At the DFT-r2SCAN level, AgCuPtF6 (P4_2nm, No. 102) (remark: elastically unstable) shows an elastic constant (C11) of 70.9 GPa, an elastic constant (C12) of 62.8 GPa, an elastic constant (C13) of 67.1 GPa, an elastic constant (C33) of 113 GPa, an elastic constant (C44) of -1.6 GPa and an elastic constant (C66) of 32.9 GPa.
At the DFT-r2SCAN level, Hf2AlSi2 (P4/mbm, No. 127) shows an energy of formation of -0.57 eV/atom.
At the DFT-r2SCAN level, Tm6ReO12 (R-3, No. 148) shows a mean phonon frequency (Tm) of 140 cm-1, a mean phonon frequency (Re) of 192 cm-1 and a mean phonon frequency (O) of 432 cm-1.
Measurements on AlPS4 (P222) find a volume of 23.99 Å³/atom (diffraction). At the HSE06+D3 level, AlPS4 (I-4, No. 82) shows a volume of 21.1 Å³/atom.
According to DFT-r2SCAN, SrY4Au5 (P4/mmm, No. 123) has an interband ε2 (0.5 eV) of 100, an interband ε2 (0.75 eV) of 43, an interband ε2 (1 eV) of 22, an interband ε2 (1.25 eV) of 11, an interband ε2 (1.5 eV) of 7.1 and an interband ε2 (2 eV) of 5.9.
According to DFT-r2SCAN, SrCaGa4 (Imm2) has a resistivity times mean free path along worst axis of 55.4 ×10⁻¹⁶ Ω m².
At the r2SCAN shifted to the HSE06 gap + SOC level, cubic pyrochlore Bi2Ti2O7 shows a refractive index at long wavelengths of 2.65, an electronic permittivity of 7.00, a refractive index at 589 nm of 2.83, a Abbe number of 12, an onset of direct absorption at 1 per μm of 3.52 eV and a calculated onset above band gap of 0.04 eV.
At the r2SCAN+rVV10 level, PbAs2I8 (P-1, No. 2) shows an energy above hull of 25 meV/atom, a cohesive energy of 2.21 eV/atom, a density of 5.20 g/cm³ and a formation energy with spin-orbit coupling of -0.291 eV/atom.